{"formula": "tetragonal scheelite bismuth vanadate(101) surface", "case": "Bi termination above O, from the bulk band edges", "xc": "hybrid DFT (HSE06)", "E_vac − E_CBM [eV]": 3.26}
{"formula": "Tl₃La₂DySe₆", "sg": "C2/m", "xc": "r2SCAN+rVV10 shifted to the HSE06 gap", "remark": "4f levels left out", "theoretical absorption onset energy minus bandgap [eV]": 0.98, "photon energy hν at the 10 per micron onset of direct absorption [eV]": 3.50, "direct-transition absorption coefficient α(589 nm) [per μm]": 0.00, "ideal solar cell efficiency for a 0.5 μm thick absorber with direct absorption only [%]": 4.3}
{"formula": "LiGaS2", "sg": "Pna21", "xc": "hybrid DFT (HSE06)", "theoretical minimum vertical gap between the valence and conduction bands [eV]": 4.23, "ρ [g/cm^3]": 2.90, "signed distance to the hull of all other phases (positive above) [meV/atom]": -107, "measured": "band gap = 3.93 eV (300 K, optical absorption), density = 2.94 g/cm³ (calculated X-ray density)"}
{"formula": "Ba₂AlBiSb", "sg": "Pmmn", "xc": "r2SCAN+rVV10", "elastic shear modulus [GPa]": 14.9, "Young's modulus [GPa]": 38.4, "transverse contraction ratio": 0.29, "ρ [g/cm^3]": 5.54, "bulk modulus B [GPa]": 29.9, "universal elastic anisotropy (AU)": 0.29}
{"formula": "AgHg₂InS₄", "sg": "I-42m", "xc": "DFT (r2SCAN)", "mean atomic volume [Å3/atom]": 25.3}
{"formula": "Ti₄C₂AsTe", "sg": "P-6m2", "xc": "DFT (r2SCAN)", "elastic shear modulus [GPa]": 104, "Young's modulus [GPa]": 257, "transverse contraction ratio": 0.24, "ρ [g/cm^3]": 6.12, "bulk modulus B [GPa]": 164, "universal elastic anisotropy (AU)": 0.21}
{"formula": "trigonal SiTe₂(0001) on top of monoclinic In₂Ge₂O₇(010)", "xc": "r2SCAN+rVV10", "remark": "this method failed a lab check: work of separation", "work of separation per unit area [J m⁻²]": 0.516}
{"formula": "Ti₅Ge₂Bi", "sg": "I4/mcm", "xc": "DFT (r2SCAN)", "volume-normalised absorption cross-section of a small spherical particle in water over 400–700 nm [μm²/μm³]": 15, "volume-normalised absorption cross-section of a small spherical particle in water over 700–1350 nm [μm²/μm³]": 6.2}
{"formula": "NaAuCdS₂", "sg": "P3m1", "xc": "DFT-PBEsol", "enthalpy of formation [eV per atom]": -0.54}
{"formula": "SrLaPdPt", "sg": "Amm2", "xc": "DFT (r2SCAN)", "Sr 4d partial density of states at the Fermi level per eV per Sr atom": 0.49, "La 5d partial density of states at the Fermi level per eV per La atom": 0.85, "La 4f partial density of states at the Fermi level per eV per La atom": 0.081, "Pd 4d partial density of states at the Fermi level per eV per Pd atom": 0.085, "Pt 5d partial density of states at the Fermi level per eV per Pt atom": 0.12}
{"formula": "FeCo₈", "sg": "I4/mmm", "xc": "PBEsol+DMFT at 600 K with a fixed double counting, paramagnetic", "energy gap from paramagnetic DMFT [eV]": 0.0, "largest instantaneous local magnetic moment along one axis from DMFT [μB]": 2.46, "largest long-lived local moment along one axis in paramagnetic DMFT [μB]": 1.94}
{"formula": "NaTa3O8", "sg": "Ibam", "case": "interstitial O", "xc": "r2SCAN with HSE06 band edges", "zero-phonon line (ZPL) for electron capture at q = +2 [eV]": 3.18, "reorganisation energy λ for electron capture by a centre of charge +2 [eV]": 3.01}
{"formula": "ordered Hf₁.₅Ti₀.₅CAs", "sg": "P3m1", "xc": "DFT (r2SCAN)", "dip position in the reflection spectrum [nm]": 440, "dip reflectance [%]": 40}
{"formula": "Ca2Ru2O7", "sg": "Fd-3m", "case": "neutral O vacancy, site 8a at 0.12 0.12 0.12, O-rich", "xc": "DFT (r2SCAN)", "formation energy [eV]": 1.53}
{"formula": "Nd₅Se₂S₂(0001) surface", "sg": "R-3m", "xc": "DFT (r2SCAN)", "remark": "on (0001), next to Nd", "r2SCAN NH₃* dissociation barrier [eV]": 0.72, "EFS(NH₃ dissociation, adjacent fragments, r²SCAN) [eV]": -2.46, "r2SCAN saddle-point energy for NH₃ dissociation [eV]": -0.231}
{"formula": "Sc2AuAl", "sg": "Amm2", "xc": "DFT (r2SCAN)", "unscreened free-carrier plasma energy ħω_p [eV]": 3.55, "minimum unscreened ħω_p over polarizations [eV]": 2.58, "lowest plasmon frequency [eV]": 13.15, "plasmonic figure of merit −ε′/ε″ at 633 nm": 0.20, "solar absorptance of an opaque sample [%]": 42, "luminous transmittance of a 10 nm thick film [%]": 35}